Crystal	Symmetry	Functional	Remark	Result	expt.
orthorhombic ScOF	No. 70	hybrid DFT (HSE06)	-	computed min. direct gap 6.69 eV; computed E_g (with SOC) 6.66 eV	-
monoclinic MnSn₃P₄O₁₆	No. 6	hybrid DFT (HSE06)	-	computed min. direct gap 2.17 eV; computed E_g (with SOC) 2.16 eV	-
tetragonal CuBO₂	No. 122	hybrid DFT (HSE06)	-	computed min. direct gap 3.09 eV; volumetric mass density 5.50 g/cm³; E_compound − E_competing phases 218 meV atom⁻¹	-
chalcopyrite ZnSiAs₂	-	hybrid DFT (HSE06)	-	computed min. direct gap 1.75 eV	smallest direct gap = 2.12 eV (chalcopyrite, 300 K, A transition, pseudodirect material)
KEuIrH6	F-43m	hybrid DFT (HSE06)	-	computed min. direct gap 2.39 eV	-
ZnWO4	P2/c	PBE+D3	-	computed min. direct gap 2.92 eV	-
monoclinic LiHSO₄	No. 14	hybrid DFT (HSE06)	-	computed min. direct gap 8.25 eV; computed E_g (with SOC) 8.25 eV	-
arsenopyrite-type RuSbS	-	DFT (r2SCAN)	-	computed min. direct gap 1.26 eV; computed E_g (with SOC) 1.05 eV	-
orthorhombic CdHgAsBr	No. 51	hybrid DFT (HSE06)	-	computed min. direct gap 2.02 eV; computed E_g (with SOC) 2.02 eV; computed spin-orbit-corrected direct band-gap energy 2.03 eV	-
AgGaTe2	I-42d	hybrid DFT (HSE06)	-	computed min. direct gap 1.18 eV	band gap = 1.32 eV
ScAsTe	Pnma	hybrid DFT (HSE06)	-	computed min. direct gap 0.58 eV	-
cubic Ag₃NO₃Se	No. 198	hybrid DFT (HSE06)	-	computed min. direct gap 2.26 eV; computed E_g (with SOC) 2.25 eV	-
U3O7F	Amm2	hybrid DFT (HSE06)	-	computed min. direct gap 3.09 eV	-
Ca2B2O5	P21/c	hybrid DFT (HSE06)	-	computed min. direct gap 6.65 eV; computed E_g (with SOC) 6.52 eV	-
monoclinic TaCeRa₂O₆	No. 12	hybrid DFT (HSE06)	-	computed min. direct gap 2.49 eV	-
tetragonal CsRbSe₂H₂	No. 87	hybrid DFT (HSE06)	-	computed min. direct gap 3.88 eV; computed E_g (with SOC) 3.85 eV	-
orthorhombic TaCrBiO₆	No. 35	hybrid DFT (HSE06)	-	computed min. direct gap 1.35 eV; computed E_g (with SOC) 0.85 eV	-
monoclinic C₄H₁₄Al₂N₂O₁₀P₂	No. 14	hybrid DFT (HSE06)	-	computed min. direct gap 7.16 eV; computed E_g (with SOC) 7.16 eV	-
CsLaGeS4	P21/m	hybrid DFT (HSE06)	-	computed min. direct gap 3.50 eV; computed E_g (with SOC) 3.29 eV	CsLaGeS4 (P212121): band gap = 3.6 eV
triclinic C₈H₉NO	No. 2	hybrid DFT (HSE06)	-	computed min. direct gap 4.43 eV; computed E_g (with SOC) 4.39 eV	-
rhombohedral HfY₃K₃Se₈	No. 166	hybrid DFT (HSE06)	-	computed min. direct gap 2.35 eV; computed E_g (with SOC) 2.18 eV; computed spin-orbit-corrected direct band-gap energy 2.18 eV	-
Na3Dy2BiTe6	C2/m	hybrid DFT (HSE06)	4f levels left out	computed min. direct gap 2.67 eV	-
RbCoNpS3	P21/m	hybrid DFT (HSE06)	-	computed min. direct gap 0.89 eV	-
monoclinic BeSrGeO₄	No. 9	hybrid DFT (HSE06)	-	computed min. direct gap 5.87 eV	-